DFT results

| Compound | Symmetry | Case | experiment | Theory | Total magnetic moment per atom [μ_B/atom] |
|---|---|---|---|---|---|
| Pd$_6$Se | No. 123 | - | - | r2SCAN | 0.0 |
| Cs2RbNbSe4 | Cmc21 | - | - | HSEsol | 0.0 |
| RbTlNiBr$_6$ | No. 149 | - | - | r2SCAN+U+rVV10 | 0.2 |
| Ir$_3$PtCoNi | No. 6 | m/n superlattice, m = 1, n = 1 | - | TASK | 0.6 |
| L10 NiPt | - | sheared by +4.5% between the [001] and [100] axes | unstrained Ni0.5Pt0.5 (alloy, Fm-3m): saturation moment per atom 0.22 μB (average moment per atom) | PBEsol | 0.5 |
| AgCuCdSnS$_4$ | No. 82 | - | - | r2SCAN | 0.0 |
| β-KBH$_4$ | - | - | - | r2SCAN | 0.0 |
| Au$_2$NiIn | No. 139 | in the Au$_2$AgIn lattice | - | r2SCAN | 0.0 |